Simulation summary

| Formula | Space group | System | Method | V/N [A^3/atom] | expt. |
|---|---|---|---|---|---|
| ZrSnS3Te | P3m1 | - | rVV10 | 26 | - |
| Mn4Ru8SbAs3 | Pm-3m, No. 221 | - | BEEF-vdW | 14 | - |
| V8Al4CN3 | P-3m1, No. 164 | - | r2SCAN meta-GGA | 12 | - |
| Hf6CdAg5 | Cmm2, No. 35 | - | r2SCAN meta-GGA | 20 | - |
| sigma-phase Ta2Al | - | - | rev-vdW-DF2 | 17 | - |
| Fe2Au5As3 | I4/mmm, No. 139 | - | r2SCAN+rVV10 | 17 | - |
| LaIn3Cu4O8 | R-3m, No. 166 | - | DFT (PBEsol) | 15 | - |
| Mg4Rh4PbSi3 | I4mm, No. 107 | - | DFT (PBEsol) | 17 | - |
| SeCl4 | C2/c | - | PBE+D3 | 27 | volume 27.18 Å³/atom (diffraction) |
| BaSr5Ag | P2_1/m, No. 11 | - | r2SCAN meta-GGA | 51 | - |
| BaPbTi2O6 | Amm2 | - | MACE-MPA-0 (machine-learned potential) | 13 | - |
| CaNbIr2Al | I-4m2, No. 119 | - | SevenNet-0 (machine-learned potential) | 20 | - |
| TiVGe | P4/nmm, No. 129 | - | r2SCAN meta-GGA | 15 | - |
| Pb2SnSTeSe | Cmcm, No. 63 | - | MACE-MPA-0 (machine-learned potential) | 31 | - |
| chalcopyrite CuAlSe2 | I-42d | +3% biaxial strain in the (100) plane | HSE06 hybrid DFT | 22 | unstrained CuAlSe2 (I-42d): volume 21.54 Å³/atom (diffraction) |
| LaPd3Sb2 | C2/m, No. 12 | - | r2SCAN meta-GGA | 21 | - |